DFT-r2SCAN run on L21 Co₂MnGa finished: maximum local moment m_max = 2.95 μB, spontaneous magnetization = 1.12 T, abs(P(EF)) = 19 %, ferromagnetic stabilization energy relative to the lowest competing magnetic order = 26 meV per magnetic atom; vs expt.: ordered moment 3 μB (L21, for Mn), saturation moment per atom 1.012 μB (L21 full Heusler (Cu2MnAl type), magnetometry)
DFT-PBE run on hexagonal Nb₃Mn₃Ge₂As in P6̄2m, no. 189 finished: maximum local moment m_max = 2.31 μB, abs(P(EF)) = 8 %
DFT-r2SCAN run on ThMn2Si2 in I4/mmm finished: maximum local moment m_max = 3.35 μB, spontaneous magnetization = 0.00 T, abs(P(EF)) = 0.0 %, ferromagnetic stabilization energy relative to the lowest competing magnetic order = -106 meV per magnetic atom; vs expt.: ordered moment 1.75 μB (tetragonal, for Mn)
DFT-r2SCAN run on NaCrFeP2 in P4/nmm finished: maximum local moment m_max = 2.60 μB, spontaneous magnetization = 0.00 T, abs(P(EF)) = 0.0 %, ferromagnetic stabilization energy relative to the lowest competing magnetic order = -98 meV per magnetic atom
r2SCAN+U run on orthorhombic CsFe₂F₇ in Pmma, no. 51 finished: maximum local moment m_max = 4.03 μB, spontaneous magnetization = 0.00 T, ferromagnetic stabilization energy relative to the lowest competing magnetic order = -125 meV per magnetic atom
r2SCAN+rVV10 run on triclinic NaGdBr₃Cl in P1̄, no. 2 (remark: the magnetic order is undecided) finished: maximum local moment m_max = 6.97 μB, spontaneous magnetization = 0.49 T, ferromagnetic stabilization energy relative to the lowest competing magnetic order = 0.0 meV per magnetic atom
DFT-PBE run on cubic TiF₃ finished: maximum local moment m_max = 0.72 μB, spontaneous magnetization = 0.19 T, abs(P(EF)) = 100 %, ferromagnetic stabilization energy relative to the lowest competing magnetic order = 27 meV per magnetic atom
DFT-r2SCAN run on cubic Nb₂VRe in Fm3̄m, no. 225 finished: maximum local moment m_max = 0.54 μB, spontaneous magnetization = 0.09 T, abs(P(EF)) = 26 %, ferromagnetic stabilization energy relative to the lowest competing magnetic order = 0.0 meV per magnetic atom
DFT-r2SCAN run on cubic TbRhH₂ in Fm3̄m, no. 225 (remark: 4f moments left out; the magnetic order is undecided) finished: maximum local moment m_max = 0.21 μB, spontaneous magnetization = 0.07 T, abs(P(EF)) = 6 %, ferromagnetic stabilization energy relative to the lowest competing magnetic order = 3.7 meV per magnetic atom
r2SCAN+rVV10 run on LiFeN in Pnma finished: maximum local moment m_max = 2.70 μB, spontaneous magnetization = 0.00 T, ferromagnetic stabilization energy relative to the lowest competing magnetic order = -422.6 meV per magnetic atom
r2SCAN+U run on orthorhombic MgCrO₂ in Pmna, no. 53 finished: maximum local moment m_max = 2.95 μB, spontaneous magnetization = 0.00 T, ferromagnetic stabilization energy relative to the lowest competing magnetic order = -40 meV per magnetic atom
DFT-PBE run on monoclinic Y₅Mn₂O₁₂ in C2/m, no. 12 finished: maximum local moment m_max = 2.13 μB, spontaneous magnetization = 0.24 T, abs(P(EF)) = 100 %, ferromagnetic stabilization energy relative to the lowest competing magnetic order = 2 meV per magnetic atom
r2SCAN+U+rVV10 run on orthorhombic Mn₂CrI₆ in Pnnm, no. 58 finished: maximum local moment m_max = 4.58 μB, spontaneous magnetization = 0.00 T, ferromagnetic stabilization energy relative to the lowest competing magnetic order = -13 meV per magnetic atom
r2SCAN+rVV10 run on double perovskite Ca2MnReO6 in P21/c finished: maximum local moment m_max = 3.81 μB, spontaneous magnetization = 0.00 T, ferromagnetic stabilization energy relative to the lowest competing magnetic order = -26 meV per magnetic atom; vs expt.: ordered moment 4.35 μB (monoclinic double perovskite, for Mn, 2 K, neutron powder diffraction)
DFT-r2SCAN run on monoclinic Ba₂Cu₂US₅ in C2/m, no. 12 finished: maximum local moment m_max = 1.93 μB, spontaneous magnetization = 0.10 T, ferromagnetic stabilization energy relative to the lowest competing magnetic order = 13 meV per magnetic atom
DFT-PBE run on orthorhombic LaCrSb₃ in Pbcm, no. 57 finished: maximum local moment m_max = 2.64 μB, spontaneous magnetization = 0.00 T, abs(P(EF)) = 0.0 %, ferromagnetic stabilization energy relative to the lowest competing magnetic order = -25 meV per magnetic atom; vs expt.: ordered moment 1.91 μB (single crystal, for Cr, 10 K, neutron diffraction), net moment 0.322 μB/atom (roughly, in 5 T along the easy axis, at 2 K, by SQUID magnetometry, on a single crystal)
r2SCAN+rVV10 run on RbCuMnF6 in C2/c finished: maximum local moment m_max = 3.17 μB, spontaneous magnetization = 0.00 T, ferromagnetic stabilization energy relative to the lowest competing magnetic order = -40 meV per magnetic atom
DFT-r2SCAN run on monoclinic Cr₂Se₂S in C2/m, no. 12 finished: maximum local moment m_max = 2.91 μB, spontaneous magnetization = 0.00 T, ferromagnetic stabilization energy relative to the lowest competing magnetic order = -5 meV per magnetic atom
DFT-r2SCAN run on rhombohedral CoMnFeTaO₆ in R3, no. 146 finished: maximum local moment m_max = 4.04 μB, spontaneous magnetization = 0.00 T, ferromagnetic stabilization energy relative to the lowest competing magnetic order = -77.4 meV per magnetic atom
r2SCAN+rVV10 run on triclinic Pb₂MnNbO₆ in P1, no. 1 finished: maximum local moment m_max = 3.19 μB, spontaneous magnetization = 0.00 T, ferromagnetic stabilization energy relative to the lowest competing magnetic order = -11.6 meV per magnetic atom
DFT-r2SCAN run on orthorhombic Mn₄Co₂Si₃ in Amm2, no. 38 finished: maximum local moment m_max = 3.24 μB, spontaneous magnetization = 1.51 T, abs(P(EF)) = 44 %, ferromagnetic stabilization energy relative to the lowest competing magnetic order = 72 meV per magnetic atom
DFT-PBE run on tetragonal Mn₄Pt₅ in I4/mmm, no. 139 finished: maximum local moment m_max = 3.67 μB, spontaneous magnetization = 0.00 T, abs(P(EF)) = 0.0 %, ferromagnetic stabilization energy relative to the lowest competing magnetic order = -315 meV per magnetic atom
r2SCAN+U run on Sr2Co2O5 in Pbam finished: maximum local moment m_max = 2.76 μB, spontaneous magnetization = 0.00 T; vs expt.: SrCoO2.5 (Ima2): ordered moment 3.12 μB (for Co, give or take 0.13, the larger of two, on the octahedral site, at 10 K, by neutron diffraction, on a powder)
r2SCAN+U run on tetragonal Na₂CoSiO₄ in I4̄, no. 82 finished: maximum local moment m_max = 2.50 μB, spontaneous magnetization = 0.00 T, ferromagnetic stabilization energy relative to the lowest competing magnetic order = -1 meV per magnetic atom; vs expt.: Na2CoSiO4 (phase not stated): ordered moment 2.7 μB (for Co, 1.2 K)
DFT-r2SCAN run on tetragonal ZrMn₂Ge₂ in I4/mmm, no. 139 finished: maximum local moment m_max = 2.64 μB, spontaneous magnetization = 0.73 T, abs(P(EF)) = 4 %, ferromagnetic stabilization energy relative to the lowest competing magnetic order = 4.4 meV per magnetic atom
r2SCAN+rVV10 run on tetragonal ThTiPO in P4/nmm, no. 129 finished: maximum local moment m_max = 0.47 μB, spontaneous magnetization = 0.00 T, abs(P(EF)) = 0.0 %, ferromagnetic stabilization energy relative to the lowest competing magnetic order = -8 meV per magnetic atom
DFT-r2SCAN run on FeBeB in P-62m finished: maximum local moment m_max = 1.61 μB, spontaneous magnetization = 0.00 T, abs(P(EF)) = 0.0 %, ferromagnetic stabilization energy relative to the lowest competing magnetic order = -22.3 meV per magnetic atom
DFT-r2SCAN run on orthorhombic Ca₂MnPtSi in Cmcm, no. 63 finished: maximum local moment m_max = 3.68 μB, spontaneous magnetization = 0.00 T, abs(P(EF)) = 0.0 %, ferromagnetic stabilization energy relative to the lowest competing magnetic order = -241 meV per magnetic atom
DFT-r2SCAN run on tetragonal Ba₂MnNbO₆ in I4/mmm, no. 139 finished: maximum local moment m_max = 3.24 μB, spontaneous magnetization = 0.00 T, ferromagnetic stabilization energy relative to the lowest competing magnetic order = -13 meV per magnetic atom
r2SCAN+rVV10 run on ThTiSi in P4/nmm (remark: the magnetic order is undecided) finished: maximum local moment m_max = 0.49 μB, spontaneous magnetization = 0.08 T, abs(P(EF)) = 13 %, ferromagnetic stabilization energy relative to the lowest competing magnetic order = 2.2 meV per magnetic atom
DFT-r2SCAN run on monoclinic Eu₂ScTaN₄ in P2/m, no. 10 finished: maximum local moment m_max = 6.53 μB, spontaneous magnetization = 0.00 T, abs(P(EF)) = 0.0 %, ferromagnetic stabilization energy relative to the lowest competing magnetic order = -22 meV per magnetic atom
r2SCAN+rVV10 run on triclinic AgPtF₆ in P1̄, no. 2 finished: maximum local moment m_max = 0.49 μB, spontaneous magnetization = 0.00 T, ferromagnetic stabilization energy relative to the lowest competing magnetic order = -2 meV per magnetic atom